Calculated properties

compound	symmetry	case	theory	result	measured
alpha-iron disilicide	-	-	GGA-PBEsol	average volume per atom 12 Å³ per atom	volume = 12.47 Å³/atom (diffraction)
AgGa4Ir3Sr2	P-4m2	neutral Ir monovacancy (V_Ir) (4-fold site), 30-atom supercell	r2SCAN meta-GGA	average outward displacement of the defect's nearest neighbors 0.146 Å; maximum host-atom displacement 0.148 Å	-
BaCu2GeSn	I4mm	(001) in-plane biaxial strain of +2.4%, no out-of-plane cell relaxation	mBEEF	mean density of states in a window of roughly ±0.2 eV centred on EF 0.404 states/eV per atom	-
Mn6Mo2W	Fmmm	-	GGA-PBEsol	mean density of states in a window of roughly ±0.4 eV centred on EF 1.485 states/eV per atom; spin polarisation in the vicinity of the Fermi level 56.37 %; highest Γ-point phonon frequency of the simulation cell 242.4 cm-1; largest local magnetic moment (spin contribution) 1.337 Bohr magnetons	-
InPt2	P63/mmc	(0001) biaxial strain, ε = +2%	TPSS	mean density of states in a window of roughly ±0.2 eV centred on EF 0.378 states/eV per atom	-
Rb2RhSe2	Immm	-	r²SCAN+rVV10	energy offset ΔE to the next same-spin valence band 0.02 eV	-
wurtzite zinc oxide	P63mc	complex of interstitial Li and N on the O site (Li_i–N_O)	PBE0	binding energy (N_O^0 + Li_i^+ → (N_O–Li_i)^+, > 0 is attractive) 0.11 eV; binding energy (N_O^- + Li_i^+ → (N_O–Li_i)^0, > 0 is attractive) 0.70 eV	-
Ga3Mg3Pt	C2/m	-	r2SCAN meta-GGA	elastic stiffness constant C46 3.3 GPa	-
TlPO4	Cmcm	-	r2SCAN meta-GGA	rms displacement u_rms of O along [100] at T = 298 K 0.111 Å; RMS atomic displacement (O, b axis, 298 K) 0.112 Å; rms thermal displacement of O atoms parallel to c at 298 K 0.097 Å	-
Fm-3m Pt(111) on R-3m RbDyS2(10-14)	-	-	r²SCAN+rVV10	shortest film–substrate distance 2.35 Å; interfacial dipole 2.45 eV	-
GeSi7	I-42m	+1% biaxial strain in the (001) plane	PET-MAD-S 1.6 (machine-learned potential)	average volume per atom 21 Å³ per atom	-
marcasite iron disulfide	Pnnm	-	r2SCAN meta-GGA	highest polar LO phonon frequency 456 cm-1	-
Cl8Cu2TcTl	P-1	-	r²SCAN+rVV10	m*h (16° off [10−1]) 3.1 mₑ; hole effective mass at 15° from the a axis 8.6 mₑ	-
CrIr5	P-62m	(10-10) surface, 4.1 Å film	HSE06 hybrid DFT	mean density of states in a window of roughly ±0.2 eV centred on EF 0.609 states/eV per atom; spin polarisation in the vicinity of the Fermi level 36.82 %; largest local magnetic moment (spin contribution) 3.205 Bohr magnetons	-
BCu2GaS4	I-4	-	r2SCAN meta-GGA	percent change in lattice parameter a per 1% change in volume 0.35; Δc/c (%) per 1% ΔV/V 0.29	-
Si3Sn	Cm	-	PET-OMat-S (machine-learned potential)	E_form 0.1 eV atom⁻¹	-